Simulation summary

[PBEsol] orthorhombic iron(II) disulfide (remark: without LO-TO splitting): highest phonon wavenumber at q = 0 (without LO–TO splitting) = 481 cm^-1; vs expt.: highest zone-centre phonon = 455 cm⁻¹ (Raman scattering)
[PET-OMat-S (machine-learned potential)] tetragonal Ga2S2Se (I4_1md): formation energy from the elements = -0.6 eV atom⁻¹
[r2SCAN with spin–orbit coupling] rhombohedral CaGa2Sb2O7 (R32): valence-band spin-splitting energy = 0.00 meV, conduction-electron spin splitting = 4 meV
[r2SCAN] Pt2NiAl (P4/mmm): absorption cross section per unit volume of a small sphere in water from 400 to 700 nm = 12 μm²/μm³, absorption cross section per unit volume of a small sphere in water from 700 to 1350 nm = 3.3 μm²/μm³
[r2SCAN] tetragonal LaCoAl6 (P4/mmm): Co NQCC (absolute value) = 19.2 MHz, highest NQR transition frequency for Co = 4.11 MHz
[OFR2] tetragonal K2MnFCl4 (P4/mmm) (remark: doubtful: it includes the strain energy of another functional's geometry): formation energy from the elements = -1.9 eV atom⁻¹
[PBEsol] rhombohedral FeCu2Al4 (R-3m): average DOS within approximately ±0.2 eV of the Fermi level = 0.351 states/eV per atom, energy relative to the R3m phase = -38.64 meV per atom
[r2SCAN] tetragonal Y3Pt2Au (P4/mmm): C11 = 161 GPa, C12 = 90.2 GPa, C13 = 82.0 GPa, C33 = 166 GPa, C44 = 36.3 GPa, C66 = 36.8 GPa
[r2SCAN] orthorhombic SrCo2N2 (Ibam): formation energy from the elements = -0.4 eV atom⁻¹
[r2SCAN] rhombohedral Ni3Te2 (R32): minimum Ni–Te interatomic distance = 2.51 Å
[r2SCAN with HSE06 band edges] trigonal SrMg2N2 (P-3m1), point defect V_Mg: emission FWHM at 300 K for electron capture in charge state -1 = 0.45 eV
[r2SCAN] tetragonal La5Fe2Ag (I4/mcm): D(EF) = 1.01 per eV per atom
[r2SCAN with HSE06 band edges] Cu2ZnSnSe3S (P1), Eu on Cu's site, site 1a at 0.3 0.76 0.53, in the growth that favours it most (remark: further charges may be stable): ΔHf (EF = E_VBM + Eg/2) = 1.89 eV
[TM] tetragonal Ni6IrPt (P4/mmm): average DOS within approximately ±0.2 eV of the Fermi level = 1.356 states/eV per atom, spin polarization near EF = -44.78 %, largest atomic spin magnetic moment = 0.770 Bohr magnetons
[PET-OMat-S (machine-learned potential)] Zr6CoRu3Sn6 (P-6): atomic volume = 20 Å³/atom
[r2SCAN+rVV10] C9H9N3O6RbS2V (P-1): energy above hull (E_hull) = 316 meV per atom, crystal binding energy relative to isolated atoms = 4.81 eV atom⁻¹, density = 2.10 g/cm³